r2SCAN+rVV10 run on zincblende MgSe finished: modulus of rigidity = 17.2 GPa, Young's modulus E = 46.3 GPa, Poisson's ratio ν = 0.35, mass density = 3.29 g cm⁻³, bulk modulus under hydrostatic loading = 50.7 GPa, A^U = 1.3; vs observed: MgSe (Fm-3m): bulk modulus = 62.8 GPa (powder, energy-dispersive X-ray diffraction under pressure); MgSe (cubic): density = 4.2 g/cm³
r2SCAN run on Cu3In2GaSe6 (No. 5) finished: modulus of rigidity = 25.9 GPa, Young's modulus E = 68.4 GPa, Poisson's ratio ν = 0.32, mass density = 5.65 g cm⁻³, bulk modulus under hydrostatic loading = 63.8 GPa, A^U = 0.89
r2SCAN run on FeRh4Al5 (No. 123) finished: modulus of rigidity = 124 GPa, Young's modulus E = 305 GPa, Poisson's ratio ν = 0.23, mass density = 7.79 g cm⁻³, bulk modulus under hydrostatic loading = 190 GPa, A^U = 0.03
r2SCAN+rVV10 run on C10H12Cl2CuO6 (No. 15) finished: modulus of rigidity = 10.4 GPa, Young's modulus E = 27.2 GPa, Poisson's ratio ν = 0.32, mass density = 1.96 g cm⁻³, bulk modulus under hydrostatic loading = 17.2 GPa, A^U = 14
r2SCAN run on Hf3TiSb2P2 (No. 156) finished: modulus of rigidity = 74.8 GPa, Young's modulus E = 187 GPa, Poisson's ratio ν = 0.25, mass density = 9.26 g cm⁻³, bulk modulus under hydrostatic loading = 125 GPa, A^U = 0.76
r2SCAN run on LaIrPd (No. 74) finished: modulus of rigidity = 45.5 GPa, Young's modulus E = 124 GPa, Poisson's ratio ν = 0.36, mass density = 12.5 g cm⁻³, bulk modulus under hydrostatic loading = 149 GPa, A^U = 0.51
r2SCAN+U+rVV10 run on Ag6NiBr12 (No. 148) finished: modulus of rigidity = 10.3 GPa, Young's modulus E = 28.4 GPa, Poisson's ratio ν = 0.37, mass density = 5.57 g cm⁻³, bulk modulus under hydrostatic loading = 35.6 GPa, A^U = 0.46
r2SCAN run on VMo8 (No. 139) finished: modulus of rigidity = 121 GPa, Young's modulus E = 316 GPa, Poisson's ratio ν = 0.30, mass density = 9.82 g cm⁻³, bulk modulus under hydrostatic loading = 264 GPa, A^U = 0.31